Calculated properties

Experiment gives unstrained BN (F-43m) a volume of 5.91 Å³/atom (diffraction). cubic boron nitride (biaxially strained by -0.5% in the (001) plane) was studied in non-SCC DFTB (tight binding), where its cell volume per atom equals 6 Å³/atom.
PtSeS [F-43m, No. 216] was studied in r2SCAN+rVV10, where its total magnetic moment per atom equals 0.0 μB/atom.